First-principles data

r²SCAN predicts that Ce$_2$Rh$_2$Ga (P$\bar{1}$) has a ⟨q$_{Bader}$⟩(Ce) of 1.25 e, a ⟨q$_{Bader}$⟩(Rh) of -1.12 e and a ⟨q$_{Bader}$⟩(Ga) of -0.26 e. vdW-DF3-opt2 gives pyrite TiO$_2$ a volume of 10 A^3/atom. In experiments on TiO2 (P42/mnm), the volume is 10.41 Å³/atom (diffraction).